DFT results

| Compound | Space group | System | Method | Remark | Magnetic moment [μB/atom] | measured |
|---|---|---|---|---|---|---|
| Zn$_5$Co$_3$ | No. 65 | - | r2SCAN | - | 0.57 | - |
| Pa$_2$MnSe$_6$ | No. 14 | - | r2SCAN | - | 0.56 | - |
| Pu$_3$NpK$_4$O$_8$ | No. 166 | - | r2SCAN+U | - | 0.56 | - |
| Zn$_2$AgBa$_5$ | No. 140 | - | r2SCAN | - | 0.03 | - |
| Al$_2$Ga$_2$Y | No. 139 | - | r2SCAN | - | 0.00 | - |
| Zn$_3$CrZr$_2$ | No. 166 | - | OFR2 | - | 0.00 | - |
| BiPt$_6$Cr | No. 123 | - | HLE17 | - | 0.54 | - |
| Cu2MgSiSe4 | Pmn21 | - | r2SCAN+rVV10 | - | 0.00 | - |
| ScAlSiO5 | C2/c | - | r2SCAN | - | 0.00 | - |
| SnIrTeSe6 | P2/m | - | r2SCAN+rVV10 | - | 0.00 | - |
| Ir$_5$Ni | No. 59 | - | r2SCAN | the magnetic order is undecided | 0.00 | - |
| rubidium molybdate (Rb₂MoO₄) | No. 12 | - | r2SCAN | - | 0.00 | - |
| CrIn$_2$Br$_8$ | No. 12 | - | r2SCAN+U+rVV10 | - | 0.00 | - |
| Zr$_2$Fe$_2$Ca$_3$SiO$_{12}$ | No. 142 | - | r2SCAN+U | - | 0.00 | - |
| Ni$_2$FeTa | No. 139 | - | BEEF-vdW | - | 0.46 | - |
| L12 FeNi$_3$ | No. 221 | - | OFR2 | - | 1.23 | saturation moment per atom = 1.2 μB (Cu3Au type, 0 K, ordered state) |
| VInCl$_2$F | No. 123 | - | r2SCAN+U | - | 0.00 | - |
| PtCu$_2$Y$_2$SrBa$_2$O$_{10}$ | No. 12 | - | r2SCAN+U | - | 0.00 | - |
| Ti$_2$CBi | No. 166 | - | r2SCAN | - | 0.08 | - |
| Ga$_3$Co$_4$Cr | No. 123 | - | r2SCAN | - | 0.00 | CoCr0.25Ga0.75 (alloy): saturation moment per atom = 0.35 μB (0 K, quenched, bulk magnetic measurements) |
| NiCo$_3$N | No. 221 | - | r2SCAN | - | 1.14 | - |
| fct PtCo | - | spins 120° spiral | AM05 | - | 0.00 | PtCo (P4/mmm): net moment = 1.2 μB/atom |
| Mo$_2$Ca$_3$Si$_4$O$_{14}$ | No. 15 | - | r2SCAN+U | - | 0.00 | - |
| SnTiNaCl$_6$ | No. 15 | - | r2SCAN+U+rVV10 | - | 0.00 | - |